| crystal | symmetry | system | theory | remark | result | lab value |
|---|---|---|---|---|---|---|
| Ga2ZnAuBa | I-4m2, #119 | - | r²SCAN | - | states at Fermi level with spin-orbit coupling 0.54 per eV per atom | - |
| V2C | P-3m1 | at 300 K | r²SCAN | - | cubic forces at classical thermal displacements percent of harmonic 12; four phonon percent of heat carrying phonons scattering 5; tunnelling percent of conductivity 0.00 | - |
| AlIn7As8 | F-43m, #216 | - | r2SCAN+rVV10 | - | bulk modulus 62 GPa | - |
| Cr3KTe3 | P63/m, #176 | - | r²SCAN | - | formation energy -0.56 eV per atom | - |
| CePbOS2 | P4/nmm, #129 | - | r²SCAN | - | formation energy -1.97 eV per atom | - |
| InZnAgSeS2 | P1, #1 | - | r²SCAN | - | highest zone-centre vibration of the computed cell 342.6 cm⁻¹; energy of mixing from AgZnInS3 and AgZnInSe3 in the Cm structure 3.722 meV/atom | - |
| Cs2FBr | R-3m, #166 | - | SevenNet-l3i5 (machine-learned potential) | - | formation energy -2.25 eV per atom | - |
| henmilite Ca2CuB2O12H12 | P-1, #2 | - | r²SCAN | - | energy above hull 0.0 meV/atom; cohesive energy 4.51 eV/atom; density 2.57 g/cm³ | Ca2Cu(OH)4(B(OH)4)2 (henmilite, P-1): density = 2.523 g/cm³ (X-ray density, X-ray diffraction) |
| Cs2Fe(SO4)2·6H2O | P21/c | - | r2SCAN+U | - | mean Bader basin volume (Cs) 36.6 Å³; mean Bader basin volume (Fe) 9.9 Å³; mean Bader basin volume (H) 1.7 Å³; mean Bader basin volume (S) 3.6 Å³; mean Bader basin volume (O) 17.9 Å³ | - |
| ZrSi2-type HfSi2 | - | - | r²SCAN | - | density 8.03 g/cm³; energy above competing phases 10 meV/atom; cohesive energy 5.79 eV/atom; states at Fermi level 0.21 per eV per atom | density = 8.03 g/cm³ (orthorhombic, theoretical (X-ray) density) |
| L21 AlZrPd2 | - | - | PET-OMATPES (a learned potential that was trained on r2SCAN), at its own relaxed structure and not DFT's | - | formation energy -0.84 eV per atom | - |
| Cd2TlBO3BrCl | R3, #146 | - | r²SCAN | - | lowest optical phonon at the zone centre (negative if imaginary) 17.61 cm⁻¹ | - |
| Sr2BaO3 | P-3m1, #164 | Sr_Ba, growth conditions giving the lowest defect formation energy | r2SCAN with HSE06 band edges | Its formation energy is below zero at every Fermi level, so either the crystal takes up this defect in bulk, or a competing phase that would limit it isn't listed | formation energy with Fermi level in mid gap -0.21 eV | - |
| LiCsSO4 | Pnma, #62 | - | r²SCAN | - | hole mass (along c) 3.0 m_e; hole mass (along b) 3.1 m_e; hole mass (along a) 30 m_e | - |
| C10H12N4O2SZn | P-1 | - | r2SCAN+rVV10 | - | formation energy -0.23 eV per atom | - |
| amorphous Co65B25Ta10 | - | - | r²SCAN | a learned potential made the glass | harmonic heat capacity (100 K) 0.185 J/(g K); harmonic heat capacity (150 K) 0.259 J/(g K); harmonic heat capacity (200 K) 0.306 J/(g K); harmonic heat capacity (250 K) 0.336 J/(g K); harmonic heat capacity (300 K) 0.357 J/(g K); harmonic heat capacity (400 K) 0.381 J/(g K) | - |
| Ta2Zr2Pb4O13 | P1, #1 | - | r²SCAN | - | formation energy -2.64 eV per atom | - |
| InRh5Hf4 | P4/mmm, #123 | - | r²SCAN | - | electrons per atom (filled shells, In 5p) 2.1; band centre from the Fermi level (filled shells, In 5p) -4.02 eV | - |
| BN on SnS | - | - | r2SCAN+rVV10 with HSE06 band edges | - | electron barrier from the lower sheet into the upper 1.80 eV | - |
| MgCdTe2 | P3m1 | - | r2SCAN+rVV10 | - | hole mass (in the ab plane) 1.4 m_e; hole mass (along c) 1.2 m_e | - |
| HgCaTlBr5 | C2/c, #15 | - | r2SCAN+rVV10 | - | calculated band gap 2.87 eV | - |
| C10H24Br6Ga2P2 | P-1, #2 | - | r2SCAN+rVV10 | - | volume 12.8 Å³ per atom | volume = 13.21 Å³/atom (120 K, diffraction) |
| L10 NiFe | - | (101)-oriented surface | RPBE | - | adsorption energy of O by RPBE -0.31 eV; adsorption energy of CO by RPBE -1.40 eV; adsorption energy of O less that of CO by RPBE 1.09 eV | - |
| rhombohedral S | R-3 | at 1.5 GPa | HSE06+D3 | - | lowest optical phonon at the zone centre (negative if imaginary) 92.56 cm⁻¹ | - |